First-principles data

Sr2Co2O5 [Cm] / r²SCAN+U / volume 13.9 Å³/atom; vs experiment: Sr2Co2O5 (Ima2): volume = 13.36 Å³/atom (diffraction)
Al4 Cu2 Nb1 W1 [C2, no. 5] / BEEF-vdW / volume 15.0 Å³/atom
F6 Li1 Rb1 Zn1 [P312, no. 149], -1.5% uniaxial strain along [0001] / BEEF-vdW / volume 16.7 Å³/atom
hexagonal graphite (C) / revPBE (remark: it relaxed far from the starting structure) / volume 14.7 Å³/atom; vs experiment: volume = 8.82 Å³/atom (diffraction)
Al3 As1 Ga1 Sb3 [Pmm2, no. 25] / DFT (LDA) / volume 27.0 Å³/atom
F4 O2 Rb2 Re1 [C2/m, no. 12] / DFT-r2SCAN / volume 16.5 Å³/atom
Fe5 Hf1 [F-43m, no. 216], at 5 GPa / DFT-HSE06 / volume 13.4 Å³/atom
Cu1 Si15 W8 [P4mm, no. 99] / DFT-r2SCAN / volume 13.4 Å³/atom